DFT results

K2NiF4-type Sr2TiO4 / MPB, on r2SCAN with the gap of HSE06 / minimum wavelength for anomalous GVD in a waveguide: 674 nm
amorphous antimony-tellurium-selenium (48 at.% Sb, 35 at.% Te and 17 at.% Se) / r2SCAN+rVV10 (remark: a learned potential made the glass; its conductivities tend to be high) / minimum thermal conductivity at 300 K (Cahill-Pohl model): 0.24 W/(m K) / high-temperature k_min from the Cahill model: 0.25 W/(m K) / compressional wave velocity: 2.22 km/s / vT: 1.21 km/s
Sc4In2O [I4/mmm] / DFT (PBEsol) / calculated bandgap: 0.0 eV
Ga(IO3)3 [P63], O vacancy, site 6c at 0.05 0.22 0.89 / DD-RSH-CAM / transition level ε(2+/0) measured from the VBM: 2.44 eV / transition level ε(2+/0) measured down from the CBM: 3.85 eV
bilayer with BiTeBr on top of WSe2 / r2SCAN+rVV10 (remark: unreliable, as it has next to no gap) / areal binding energy: 12.7 meV/Å^2 / interface spacing: 3.49 Å / interface dipole barrier: 0.0580 eV
orthorhombic LiSrBi [Pnma], 300 K / r2SCAN+rVV10 / median mean free path of heat-carrying phonons: 26 nm / median group speed of heat-conducting phonon modes: 1.6 km/s / median τ of heat-carrying phonons: 18 ps
rhombohedral SnSb2Te4 [R3m] / r2SCAN+rVV10 / compression modulus: 32 GPa [measured: SnSb2Te4 (R-3m): bulk modulus 31.6 GPa (300 K, high-pressure powder XRD)]
Sc2ZnAl3 [R-3m] / DFT (PBEsol) / density of states within about 0.2 eV of the Fermi energy: 0.719 states/eV per atom / Hill shear modulus: 70.22 GPa / VRH-averaged elastic modulus E: 168.1 GPa / single-crystal elastic constant C11: 188.9 GPa / single-crystal elastic constant C12: 45.86 GPa / single-crystal elastic constant C13: 42.89 GPa
monoclinic Fe2TiO4 [C2/c], 300 K / r2SCAN+U / lattice component of thermal conductivity (κl): 3.8 W/(m K) / isotopically pure lattice thermal conductivity: 3.8 W/(m K) / κ_lat (grain size 100 nm): 3.0 W/(m K) / lattice thermal diffusivity αL: 1.3 mm²/s / CV: 2.92 MJ/(m³ K) / heat-capacity-weighted relative anharmonic linewidth (% of phonon frequency): 4.1
NiPt3 [I4/mmm], (112) surface, ending in NiPt3 over NiPt3 / r2SCAN meta-GGA / shift of the outer Ni atoms toward the vacuum, relative to the slab midplane: -0.05 Å / shift of the outer Pt atoms toward the vacuum, relative to the slab midplane: 0.00 Å
sapphire (Al2O3), germanium-germanium pair (GeAl–GeAl) / PBE0 (remark: some electrons of Ge_Al–Ge_Al(-4) may be the host's own; some electrons of Ge_Al(-3) may be the host's own) / binding energy Eb for Ge(Al)^3- + Ge(Al)^- ⇌ (Ge(Al)-Ge(Al))^4- (> 0 is attractive): -0.48 eV
amorphous germanium-tellurium-selenium (5 at.% Ge, 45 at.% Te and 50 at.% Se) / r2SCAN+rVV10 (remark: a learned potential made the glass; its conductivities tend to be high) / minimum thermal conductivity at 300 K (Cahill-Pohl model): 0.23 W/(m K) / high-temperature k_min from the Cahill model: 0.23 W/(m K) / compressional wave velocity: 2.06 km/s / vT: 1.11 km/s
cubic Ba2CaSeO6 (100) [Fm-3m], terminated by CaSeO4 over O, from the bulk band edges / r2SCAN meta-GGA / conduction band minimum below the vacuum level: 2.6 eV
orthorhombic FeAlSi2 [Cmcm] / r2SCAN meta-GGA / elastic constant C44: 84.5 GPa / elastic constant C55: 143 GPa / elastic constant C66: 80.9 GPa
tetragonal MnFeZn4 [P4/mmm] / r2SCAN meta-GGA / shear modulus: 38.4 GPa / Young's modulus: 102 GPa / Poisson's ratio ν: 0.33 / ρ_calc: 7.60 g/cm³ / modulus of hydrostatic compression: 97.5 GPa / universal anisotropy index (5G_V/GR + KV/KR − 6): 3.7
trigonal MgSb4Te4 [P-3m1] / r2SCAN+rVV10 / volume: 31 Å³/atom
rhombohedral Nb3WS8 [R-3m] / DFT-LDA / volume: 18 Å³/atom
BaWO4(101) with a Tl(0001) overlayer / r2SCAN+rVV10 (remark: this method failed a lab check: a work of adhesion's change between two substrates) / work of separation: 0.39 J m⁻² / effective work of adhesion min(W_sep, 2γ_metal): 0.39 J m⁻² / contact angle: 99 degrees
amorphous B0.896C0.104:H (33 at.% H, density 1.481 g/cm³) / r2SCAN+rVV10 (remark: a learned potential made the glass; the alloy has partly unmixed) / constant-volume specific heat (harmonic approximation, 100 K): 0.293 J/g·K / constant-volume specific heat (harmonic approximation, 150 K): 0.536 J/g·K / constant-volume specific heat (harmonic approximation, 200 K): 0.815 J/g·K / constant-volume specific heat (harmonic approximation, 250 K): 1.10 J/g·K / constant-volume specific heat (harmonic approximation, 300 K): 1.35 J/g·K / constant-volume specific heat (harmonic approximation, 400 K): 1.77 J/g·K
TiV4W [F-43m], +1% biaxial strain in the (001) plane / SevenNet-l3i5 (machine-learned potential) (remark: without LO-TO splitting) / highest phonon wavenumber at q = 0 (without LO–TO splitting): 272 cm-1
trigonal YTiN2 [P3] / r2SCAN meta-GGA / volume: 12 Å³/atom
monoclinic K2Cd3F8 [C2/m] / HSE06 hybrid DFT / calculated direct band gap: 5.98 eV / calculated E_gap with SO coupling: 5.82 eV
triclinic ordered Zn0.5Cd0.5SnP1.5As0.5 [P1], +2% equibiaxial strain in (001) / DD-r2SCANH / calculated bandgap: 1.0 eV
orthorhombic LaGaN [Cmcm] / r2SCAN meta-GGA / ⟨q_Bader⟩(La): 1.72 e / ⟨q_Bader⟩(Ga): 0.00 e / ⟨q_Bader⟩(N): -1.72 e
VSe2 contact to 1L-phosphorene / r2SCAN+rVV10 / unrelaxed work of separation W_sep: 0.318 J m⁻² / interfacial separation d_int: 3.41 Å / work function Φ of the contact: 5.20 eV / VL shift on addition of the two-dimensional layer: -0.0737 eV
orthorhombic Zn2SnO4 [Cmmm], substitutional aluminum impurity at the tin site (AlSn), at the allowed chemical potentials that minimize its formation energy / r2SCAN with HSE06 band edges / E_f(q = +1, EF = E_VBM): 2.40 eV / E_f(q = 0, EF = E_VBM): 1.81 eV / E_f(q = -1, EF = E_VBM): 2.93 eV
monoclinic TiV2Se6 [C2/m] / r2SCAN with spin–orbit coupling / Ti orbital moment for magnetization along [0.44 0 1]: -0.002 Bohr magnetons / V orbital moment for magnetization along [0.44 0 1]: -0.019 Bohr magnetons / Ti orbital moment for magnetization along the b axis: 0.001 Bohr magnetons
tetragonal Sr10Si6F [I-42m] / r2SCAN meta-GGA / elastic constant C11: 71.7 GPa / elastic constant C12: 18.0 GPa / elastic constant C13: 22.5 GPa / elastic constant C33: 52.2 GPa / elastic constant C44: 28.7 GPa / elastic constant C66: 28.7 GPa
monoclinic Tl3Ce2NpS6 [C2/m] / r2SCAN+rVV10 / opposite-spin valence band edge below the VBM: 1.23 eV / onset of opposite-spin states above the bottom of the conduction band: 0.29 eV
trigonal Mn2Ga2S5 [P-3m1], 300 K / r2SCAN+rVV10 / lattice thermal conductivity (κl) along [100]: 6.6 W/(m K) / lattice thermal conductivity κl in the b direction: 6.6 W/(m K) / κ_lat (c axis): 1.2 W/(m K)
tetragonal BaZrO3 [I4/mcm] / r2SCAN meta-GGA / a: 5.944 Å / cell length c: 8.414 Å / ρ_calc: 6.178 g/cm³ / average nearest-neighbour interatomic distance: 2.265 Å / shortest Zr–neighbor distance in the first coordination shell: 2.103 Å / maximum distance from Zr to its first-shell neighbors: 2.103 Å [measured: BaZrO3 (perovskite type, Pm-3m): density 6.232 g/cm³ (X-ray cell volume)]
Co(0001) on Pd2Si(11−21) (Fe2P structure) / r2SCAN+rVV10 (remark: this method failed its lab check) / work of separation: 3.39 J m⁻² / effective work of adhesion min(W_sep, 2γ_metal): 3.39 J m⁻² / contact angle: 71 degrees